DFT results

- C13H13Cl2CuN3OS in P-1: r²SCAN+rVV10 mean Bader basin volume (Cl) 30.4 Å³
- antiperovskite ClNa3O, substitutional N impurity at the O site, at the chemical potential limit most favorable to the defect: r²SCAN with HSE06 band edges formation energy with Fermi level at valence band top (charge 0) 2.35 eV, formation energy with Fermi level at valence band top (charge -1) 5.31 eV
- GeY2Zn in P21/m: r²SCAN mean Bader charge (Y) 1.57 e, mean Bader charge (Zn) -1.30 e, mean Bader charge (Ge) -1.84 e
- CdI6RhTl in P312: r²SCAN lowest optical phonon at the zone centre (negative if imaginary) 16.42 cm⁻¹
- Cl6Cu2MnRb2 in C2/m: r²SCAN+U+rVV10 electron density of states mass 0.46 m_e, effective density of conduction states at 300 K 7.9e+18 per cm³, distance to the next conduction band of its spin 0.77 eV, hole mass 5.8 m_e, hole density of states mass 7.4 m_e, effective density of valence states at 300 K 5e+20 per cm³
- O3Pb2Zn in Immm: BEEF-vdW volume 16.4 Å³ per atom
- P2SrZr in R-3m: HSEsol net moment 0.00 μB per atom
- CaLa3Pt8 in Cm, substitutional K impurity at the La site (next to 1 Ca, 3 La and 12 Pt), site fraction 1/9: vdW-DF-C09 (remark: doubtful: it includes the strain energy of another functional's geometry) substitution energy 2.21 eV
- AgTi in Pmma: MS2 (remark: doubtful: it includes the strain energy of another functional's geometry) energy of formation 0.02 eV per atom [experiment: AgTi (P4/nmm): formation enthalpy = -3.199 kJ/mol (powder, direct synthesis calorimetry)]
- N6Pa2Pu3Zr in C2/m: r²SCAN net moment 1.31 μB per atom
- Cu2SnSeS2 in Cmc21, at 300 K: r²SCAN frequency below which heat is carried in 100 nm grains (50%) 44 cm-1, frequency below which heat is carried in 100 nm grains (90%) 76 cm-1
- AlCoFeZr in F-43m: r²SCAN energy above hull 99 meV/atom, cohesive energy 4.99 eV/atom, density 6.82 g/cm³